Calculated properties

r²SCAN run on Na3CoO3 in P-1 finished: site magnetic moment (max.) = 2.67 μ_B, saturation magnetisation μ_0M_s = 0.00 T, energy by which FM order is favored over the best competing order = -5 meV per magnetic atom
HSE run on La2CuTiO6 in P21/m finished: site magnetic moment (max.) = 0.70 μ_B, saturation magnetisation μ_0M_s = 0.00 T, energy by which FM order is favored over the best competing order = -100 meV per magnetic atom
r²SCAN run on Cu5Co3 in P-3m1, #164 (remark: the magnetic order is undecided) finished: site magnetic moment (max.) = 1.96 μ_B, saturation magnetisation μ_0M_s = 0.71 T, magnitude of the spin polarisation P at the Fermi energy = 37 %, energy by which FM order is favored over the best competing order = 0.0 meV per magnetic atom
r²SCAN+rVV10 run on Mn3Y2Te3O18 in P321, #150 (remark: the magnetic order is undecided) finished: site magnetic moment (max.) = 2.43 μ_B, saturation magnetisation μ_0M_s = 0.11 T, energy by which FM order is favored over the best competing order = -5 meV per magnetic atom
r²SCAN run on SnNi4Zr in F-43m, #216 finished: site magnetic moment (max.) = 0.21 μ_B, saturation magnetisation μ_0M_s = 0.09 T, magnitude of the spin polarisation P at the Fermi energy = 24 %, energy by which FM order is favored over the best competing order = 5 meV per magnetic atom
r²SCAN run on Ba5GeN2 in P21/m, #11 (remark: the magnetic order is undecided) finished: site magnetic moment (max.) = 0.05 μ_B, saturation magnetisation μ_0M_s = 0.01 T, magnitude of the spin polarisation P at the Fermi energy = 0.00 %
r²SCAN+U+rVV10 run on O3-CrLiO2 finished: site magnetic moment (max.) = 2.40 μ_B, saturation magnetisation μ_0M_s = 0.00 T, energy by which FM order is favored over the best competing order = -49 meV per magnetic atom; vs experiment: ordered moment = 2.68 μB (for Cr, give or take 0.13)
r²SCAN+rVV10 run on RhVS4 in C2221 finished: site magnetic moment (max.) = 0.55 μ_B, saturation magnetisation μ_0M_s = 0.00 T, magnitude of the spin polarisation P at the Fermi energy = 0.00 %, energy by which FM order is favored over the best competing order = -6 meV per magnetic atom
r²SCAN+rVV10 run on VS in C2/m, #12 finished: site magnetic moment (max.) = 2.39 μ_B, saturation magnetisation μ_0M_s = 0.00 T, energy by which FM order is favored over the best competing order = -260 meV per magnetic atom
r²SCAN run on Ba3V4Ag3 in P-1 finished: site magnetic moment (max.) = 1.03 μ_B, saturation magnetisation μ_0M_s = 0.00 T, magnitude of the spin polarisation P at the Fermi energy = 0.00 %
r²SCAN run on Zr4BaSi2 in Aea2, #41 finished: site magnetic moment (max.) = 0.26 μ_B, saturation magnetisation μ_0M_s = 0.00 T, magnitude of the spin polarisation P at the Fermi energy = 0.00 %, energy by which FM order is favored over the best competing order = -6 meV per magnetic atom
r²SCAN+U run on Nb6V4O11 in P-3m1 finished: site magnetic moment (max.) = 2.17 μ_B, saturation magnetisation μ_0M_s = 0.00 T, magnitude of the spin polarisation P at the Fermi energy = 0.00 %, energy by which FM order is favored over the best competing order = -181 meV per magnetic atom
r²SCANh run on CoCu2SiO5 in C2/m, #12 finished: site magnetic moment (max.) = 2.60 μ_B, saturation magnetisation μ_0M_s = 0.00 T, energy by which FM order is favored over the best competing order = -5 meV per magnetic atom
r²SCAN run on Y6BiS3 in P21/m (remark: the magnetic order is undecided) finished: site magnetic moment (max.) = 0.14 μ_B, saturation magnetisation μ_0M_s = 0.05 T, magnitude of the spin polarisation P at the Fermi energy = 7 %
r²SCAN+U run on ZnCuBaF7 in P21/c, #14 finished: site magnetic moment (max.) = 1.21 μ_B, saturation magnetisation μ_0M_s = 0.00 T, energy by which FM order is favored over the best competing order = -1 meV per magnetic atom
r²SCAN run on CaCu5-type Fe5Gd in P6/mmm, #191 finished: site magnetic moment (max.) = 7.41 μ_B, saturation magnetisation μ_0M_s = 0.65 T, magnitude of the spin polarisation P at the Fermi energy = 62 %, energy by which FM order is favored over the best competing order = -92 meV per magnetic atom; vs experiment: saturation magnetisation = 0.45 T (hexagonal, 293 K)
r²SCAN run on Ni2InSbO6 in R3 finished: site magnetic moment (max.) = 1.62 μ_B, saturation magnetisation μ_0M_s = 0.00 T, energy by which FM order is favored over the best competing order = -35 meV per magnetic atom; vs experiment: ordered moment = 1.89 μB (for Ni, at 1.7 K, by neutron diffraction, on a powder)
r²SCAN+U run on V3(PO4)2 in Cmce finished: site magnetic moment (max.) = 2.23 μ_B, saturation magnetisation μ_0M_s = 0.00 T, energy by which FM order is favored over the best competing order = -241 meV per magnetic atom
r²SCAN+rVV10 run on H3O15Ru3S2 in R3m, #160 (remark: the magnetic order is undecided) finished: site magnetic moment (max.) = 0.99 μ_B, saturation magnetisation μ_0M_s = 0.06 T, magnitude of the spin polarisation P at the Fermi energy = 4 %, energy by which FM order is favored over the best competing order = -65 meV per magnetic atom
r²SCAN run on perovskite CoSrO3 finished: site magnetic moment (max.) = 2.17 μ_B, saturation magnetisation μ_0M_s = 0.60 T, magnitude of the spin polarisation P at the Fermi energy = 64 %, energy by which FM order is favored over the best competing order = 37 meV per magnetic atom; vs experiment: ordered moment = 2.5 μB (cubic perovskite, single crystal, for Co, high-pressure synthesis), net moment = 0.5 μB/atom (on a bulk sample)
r²SCAN+rVV10 run on Cr2RuSb6 in P21/c finished: site magnetic moment (max.) = 2.79 μ_B, saturation magnetisation μ_0M_s = 0.00 T, magnitude of the spin polarisation P at the Fermi energy = 0.00 %, energy by which FM order is favored over the best competing order = -133 meV per magnetic atom